Formula	Symmetry	System	Theory	Remark	Result	experiment
Sn(100)/SnO2-terminated BaSnO$_3$(001) (cubic perovskite structure) stack	-	-	r2SCAN+rVV10 with HSE06 band edges	-	Φ$_{Bn}$ -0.217 eV	-
monoclinic MgO$_2$F$_2$	C2/m, #12	-	r2SCAN+rVV10	-	ratio of bulk modulus to shear modulus 1.79; longitudinal wave velocity 4.25 km/s; transverse speed of sound 2.40 km/s; average elastic wave velocity v$_m$ 2.67 km/s; Debye temperature θ$_D$ 338 K; minimum phonon thermal conductivity 0.91 W m-1 K-1	-
Y2C3	I-43d	-	DFT (r2SCAN)	-	distance between nearest carbon atoms 1.33 Å; Y–C nearest-neighbor distance 2.51 Å	-
cubic π-SnS	-	-	r2SCAN+rVV10	-	incompressibility 27 GPa	SnS (Pnma): bulk modulus 38.68 GPa (polycrystal, 97% dense, ultrasonic speeds)
tetragonal Cu$_2$SeS	P$\bar{4}$m2, #115	-	DFT (r2SCAN)	-	imaginary part of the interband dielectric function at 3 eV 2.1; imaginary part of the interband dielectric function at 5 eV 1.3	-
tetragonal PbPd$_2$Lu$_2$	P4/mbm, #127	-	DFT (r2SCAN)	-	average volume of lutetium atoms by Bader partitioning 15.0 Å3; average volume of palladium atoms by Bader partitioning 23.6 Å3; average volume of lead atoms by Bader partitioning 29.2 Å3	-
wurtzite CdS	P6$_3$mc, #186	N$_{S}$	r2SCAN+rVV10 with HSE06 band edges	-	number of unpaired electrons (q = +2) 1; number of unpaired electrons (q = +1) 0.00; number of unpaired electrons (q = 0) 1; number of unpaired electrons (q = -1) 0.00	-
Pm-3n Nb3Sn(100) on P21/c Ca3WO6(010)	-	-	r2SCAN+rVV10 with HSE06 band edges	this method failed a lab check: a barrier's change between two metals on one substrate	Φ$_{Bn}$ 0.46 eV; Φ$_{Bp}$ 4.16 eV	-
hexagonal HgXe$_{35}$(21$\bar{3}$1) surface	P$\bar{6}$m2, #187	-	r2SCAN+rVV10	-	surface formation energy 0.07 J/m2	-
tetragonal YRb$_3$F$_6$	I4/mmm, #139	-	DFT (r2SCAN)	-	volume per atom 23.5 Å³ per atom	volume 20.16 Å³/atom (diffraction)
tetragonal In$_2$ZrSc(100) surface	P4/mmm, #123	top layer ScZr, then 2 In	DFT (r2SCAN)	-	electron work function 3.33 eV	-
rhombohedral AcCsSeS	R3m, #160	-	r2SCAN+rVV10	-	m*$_{DOS}$ (electrons) 1.4 mₑ; effective density of states at the conduction band edge at 300 K 4.1e+19 per cm³; gap to the next-higher conduction band 1.78 eV; effective mass of holes 2.6 mₑ; valence band DOS mass 6.2 mₑ; effective density of states in the valence band at 300 K 3.9e+20 per cm³	-
orthorhombic PdNiYLa	Amm2, #38	-	DFT (r2SCAN)	-	resistivity × MFP, worst axis 21.0 ×10⁻¹⁶ Ω m²	-
orthorhombic Bi$_4$Rh$_3$Ba$_2$	Fmmm, #69	-	r2SCAN+rVV10	-	average net Bader charge per Ba atom 1.25 e; average net Bader charge per Rh atom -0.61 e; average net Bader charge per Bi atom -0.17 e	-
monoclinic Pt$_5$PdBa$_{12}$	C2/m, #12	-	r2SCAN+rVV10	-	ħω_p 2.31 eV; Fermi-surface rms average of v$_F$ 4.43 ×10⁵ m/s; ρ$_{0λ}$ product 41.9 ×10⁻¹⁶ Ω m²; lowest plasma frequency ω$_p$ 2.28 eV; maximum plasma frequency 2.34 eV; ρλ product along the best axis 39.1 ×10⁻¹⁶ Ω m²	-
rhombohedral In$_2$DyNaCl$_6$	R3, #146	-	hybrid DFT (HSE06)	4f levels left out	calculated lowest direct bandgap 4.45 eV	-